DFT results

At the HSE06 level, Ag1 Cl2 F3 Ni1 (space group C2/c) shows a largest sphere-integrated Ni moment magnitude of 1.69 μ_B. According to r2SCAN+rVV10, Pm-3m LaCd(100) on I-42m Cu2HgSiTe4(001) has a d_min (film–substrate) of 3.00 Å and an interfacial dipole shift of -1.77 eV. At the r2SCAN level, F6 Rb1 Tl3 (space group P2_1/c) shows a number of electrons in occupied 2p states per F atom of 5.6 and a normalized first moment of the occupied F 2p projected density of states about the VBM of -2.34 eV. At the r2SCAN level, In7 Pt4 Y3 (space group C2/m) shows a color coordinate L* of 81, a colour parameter a* of 1, a CIE 1976 b* coordinate of 8 and a C* (CIELAB color) of 8. According to r2SCAN with HSE06 band edges, the Sn_i defect in calcium stannate (space group R-3) (under the most favorable growth conditions for the defect) (remark: further charges may be stable) has a ΔHf (EF = E_VBM + Eg/2) of 2.22 eV. At the r2SCAN level, Chevrel-phase TlMo6S8 (remark: the magnetic order is undecided) shows a maximum magnetic moment on an individual atom of 0.10 μ_B, a saturation magnetization of 0.04 T, an absolute value of the spin polarization at EF of 18 % and an energy advantage of parallel spin alignment over the best alternative arrangement of 1 meV per magnetic atom. Experiment gives KI (Fm-3m) a formation enthalpy of -330 kJ/mol (298 K, thermochemical table). According to r2SCAN+rVV10, rock-salt potassium iodide has a formation energy per atom of -1.69 eV/atom. At the r2SCAN level, La3Pd2Ga3 (space group P-62m) shows a ρλ product along the least favorable axis of 24.8 ×10⁻¹⁶ Ω m².